Simulation summary

Formula	Theory	Site-resolved spin magnetic moment of Cr [Bohr magnetons]	Site-resolved spin magnetic moment of Pt [Bohr magnetons]	measured
L12-ordered CrPt3	revPBE	2.82	0.07	ordered moment 2.88 μB (for Cr, polarized neutron diffraction), ordered moment 0.27 μB (Cu3Au (L1_2) type, for Pt, 298 K, antiparallel to Cr moment, neutron diffraction)